Mn$_{4}$AlSnC$_{2}$ (P$\bar{6}$m2, no. 187) by DFT (r2SCAN) -> free-carrier plasma frequency 3.22 eV, RMS Fermi velocity 3.04 ×10⁵ m/s, electrical resistivity times electron MFP 18.5 ×10⁻¹⁶ Ω m², min. plasma freq. 1.26 eV, largest intraband plasma frequency 3.85 eV, ρλ product along the best axis 13.2 ×10⁻¹⁶ Ω m²
TeSO$_{4}$ (Ima2, no. 46) by DFT (r2SCAN) -> n$_{a}$ 2.176, refractive index for light polarized along the b axis 2.046, refractive index for light polarized along the c axis 1.812
La2Mg3 (P4/mmm) by DFT (r2SCAN) -> ⟨q$_{Bader}$⟩(La) 0.64 e, ⟨q$_{Bader}$⟩(Mg) -0.43 e
BaAcBS$_{4}$ (P2$_{1}$/m, no. 11) by DFT (r2SCAN) -> electron effective mass m$_{n}$* (density of states) 1.4 m_e, electron effective density of states (Nc) at 300 K 4.1e+19 per cm³, energy of the next conduction band above the lowest one 0.53 eV, m$_{h}$ 0.89 m_e, valence-band density-of-states effective mass 1.8 m_e, effective density of states in the valence band at 300 K 6e+19 per cm³
γ-Ba$_{4}$Ta$_{2}$O$_{9}$ (P6$_{3}$/m, no. 176) by DFT (r2SCAN) -> electron–LO-phonon coupling constant α$_{e}$ 3.83, e⁻ polaron binding energy 201 meV, conduction-band polaron mass 2.6 m_e, average LO phonon energy 50 meV
RuNi$_{7}$Ge$_{4}$ (P$\bar{3}$m1, no. 164) by DFT (PBEsol) -> formation energy per atom -0.31 eV per atom
Ir (iridium), uniaxially strained by -0.8% along [110] by rMS-RPBEl -> DOS near E$_{F}$ (about ±0.2 eV) 0.862 states/eV per atom, avg. Fermi velocity v$_{F}$ 8.206 10⁵ m/s, Drude plasma energy ħω_p averaged over directions 10.80 eV, orientationally averaged ρλ figure of merit 3.716 10⁻¹⁶ Ω m², strain energy 1.896 meV per atom, uniaxial stress (tension positive) -5.477 GPa [observed: Ir (Fm-3m): product of resistivity and mean free path = 3.8 10⁻¹⁶ Ω m² (film, 295 K, by Fuchs' model, Fuchs-Sondheimer fit of resistivity against thickness)]
Ti15CrGa8 (P-6m2), double counting: fixed, bands: pbesol, kelvin: 600 by PBEsol+DMFT at 600 K with a fixed double counting -> magnetic-ion PDOS normalized to the total DOS at the poorer DMFT gap edge (0 when the gap is absent or determined by a wide band) 0.00 %
NiPd$_{2}$Au (P4/mmm, no. 123) by DFT (PBEsol) -> mass density 13.68 g cm⁻³, electronic density of states at the Fermi level N(E$_{F}$) 1.41 per eV per atom
V$_{2}$MoRh (P4/mmm, no. 123) by MS-B86bl (remark: doubtful: it includes the strain energy of another functional's geometry) -> formation energy per atom -0.28 eV per atom
gillespite II (BaFeSi$_{4}$O$_{10}$) by r²SCAN+U -> number of electrons in occupied 2p states per O atom 5.2, O 2p-band center vs. VBM (occupied states) -4.53 eV
CaTi$_{2}$SnO$_{6}$ (Pmm2, no. 25) by hybrid DFT (HSE06) -> magnetic moment per atom 0.00 Bohr magnetons per atom